With GW (G0W0 from r²SCAN), we obtain for MgZn3Se4 [P-43m, #215] a calculated smallest direct gap of 3.06 eV, a quasiparticle weight at the valence band maximum of 0.78, a Z factor at the conduction band edge of 0.81, a calculated E_g^SOC of 2.94 eV and a calculated SOC-corrected minimum direct gap of 2.94 eV.

With DFT-HSE06, we obtain for orthorhombic CaGe2O5 a calculated smallest direct gap of 4.88 eV.

Measurements on Ba2YTaO6 (Fm-3m) find a band gap of 4.6 eV (powder, diffuse reflectance). With revPBE+D3, we obtain for cubic barium yttrium tantalate a calculated smallest direct gap of 3.53 eV.

With DFT-r2SCAN, we obtain for PbPuF6 [R-3m, #166] a calculated smallest direct gap of 1.40 eV and a calculated E_g^SOC of 1.28 eV.

Calculations on CUBICON-type Na3VP3O9N with DFT-HSE06 yield a calculated smallest direct gap of 3.43 eV.

With HSE06+D3, we obtain for InSbO2S [Pnma] a calculated smallest direct gap of 2.29 eV, a calculated E_g^SOC of 1.86 eV, a ρ of 6.27 g/cc and a decomposition energy ΔE_d (compound minus competing phases) of 90 meV per atom.

Calculations on GaCH3Te [C2, #5] with DFT-HSE06 yield a calculated smallest direct gap of 2.66 eV.

With DFT-HSE06, we obtain for Ba2MnB6O12 [R-3, #148] a calculated smallest direct gap of 5.38 eV.

Calculations on LiGeTaO5 [P2_1/c, #14] with DFT-HSE06 yield a calculated smallest direct gap of 5.56 eV, a calculated E_g^SOC of 5.51 eV and a calculated SOC-corrected minimum direct gap of 5.51 eV.

Calculations on RbYHg2F8 [C2/m, #12] with DFT-HSE06 yield a calculated smallest direct gap of 4.52 eV, a calculated E_g^SOC of 4.32 eV and a calculated SOC-corrected minimum direct gap of 4.40 eV.

With r²SCAN+rVV10, we obtain for NaYCl4 [P2/c] a calculated smallest direct gap of 5.22 eV.

Calculations on Ba6Rh5O15 [R32] with DFT-r2SCAN yield a calculated smallest direct gap of 0.33 eV.